Simulation summary

CuAgScSi (space group F4̄3m), on the lattice of ScAgCuAl / HSEsol / computed energy gap: 0.00 eV
SnNi₆Y₁₂ (100) (space group Im3̄), top layer 4 Y, then Ni / DFT-r2SCAN / WF: 3.11 eV
SnPd₄Y₃ (space group Pm), 119Sn Mössbauer spectrum / DFT-r2SCAN / Sn isomer shift δ (vs. CaSnO₃ or SnO₂): 1.58 mm/s / QS(Sn): 0.20 mm/s / zz component of the Sn electric-field-gradient tensor in its principal axis system: -2.22 ×10²¹ V/m² / ηQ(Sn): 0.83
C₃₆H₂₆N₈ (space group P1̄) / r²SCAN+rVV10 / me*: 1.90 mₑ
TiSiSe (space group P4/nmm) / DFT-PBEsol / net magnetization: 0.00 Bohr magnetons per atom
ordered Mg₀.₅Hg₀.₅Te (space group Pmn2₁), -1.5% uniaxial strain along [010] / DFT-PBEsol / strain energy per atom: 0.907 meV atom⁻¹ / σ_uniaxial (tensile > 0): -0.541 GPa
SnCaF₆ (space group Fm3̄m) / DFT-r2SCAN / number of electrons in occupied 5s states per Sn atom: 0.5 / centroid of the occupied Sn 5s PDOS (E_VBM = 0): -5.03 eV / number of electrons in occupied 5p states per Sn atom: 0.6 / centroid of the occupied Sn 5p PDOS (E_VBM = 0): -2.65 eV / number of electrons in occupied 2p states per F atom: 5.7 / centroid of the occupied F 2p PDOS (E_VBM = 0): -1.05 eV
SnMgAg₂Te₄ (space group I4̄2m) / r²SCAN and r²SCAN+rVV10 / optical permittivity ε_opt: 9.54 / ionic permittivity: 1.93 / optical refractive index: 3.09 / Δn: 0.170 / below-bandgap Fresnel reflectance: 0.261 / electronic polarizability: 46.7 Å³ per formula unit
MgCuIn4 (space group I4/mcm), neutral Cu vacancy, 24-atom cell, from the pure elements / DFT-HSE06 (remark: doubtful: it includes the strain energy of another functional's geometry) / ΔEf: 0.63 eV
InAuAg (space group I4mm) / DFT-r2SCAN / modulus of rigidity (G): 14.3 GPa / Young's modulus (Y): 40.8 GPa / ν: 0.42 / crystallographic density Dx: 12.1 g/cc / bulk modulus B: 84.7 GPa / AU: 5.7
LiCrP₂O₇ (lithium chromium pyrophosphate) (space group P2₁), (001)-oriented surface, top layer O, then PO and O / r²SCAN+U / shift of the outer O atoms toward the vacuum, relative to the slab midplane: -0.02 angstrom
ZrMoV₂N₄ (space group P6̄m2) / DFT-PBEsol / wavenumber of the lowest-lying optical phonon at the Brillouin zone centre (negative if imaginary): 133.3 cm⁻¹
Cu4Zn4Ga (space group I4/mmm) / DFT-r2SCAN / interband part of Im ε(ω) at a photon energy of 0.5 eV: 25 / interband part of Im ε(ω) at a photon energy of 0.75 eV: 15 / interband part of Im ε(ω) at a photon energy of 1 eV: 14 / interband part of Im ε(ω) at a photon energy of 1.25 eV: 19 / interband part of Im ε(ω) at a photon energy of 1.5 eV: 20 / interband part of Im ε(ω) at a photon energy of 2 eV: 16
Sc₂Cu₂O₅ (100) (space group Pna2₁), top layer O, then Cu, Sc and O / DFT-r2SCAN / shift of the outer O atoms toward the vacuum, relative to the slab midplane: -0.09 angstrom
amorphous Se₀.₆₁Ge₀.₁₆Sb₀.₁₂Ga₀.₁₁ / DFT-HSE06 (remark: a learned potential made the glass) / computed band gap Eg excluding band-tail states: 2.104 eV
pyrite-type nickel disulfide / DFT-r2SCAN / mean atomic volume: 15.4 Å3/atom; vs measured: volume = 15.32 Å³/atom (295 K, diffraction)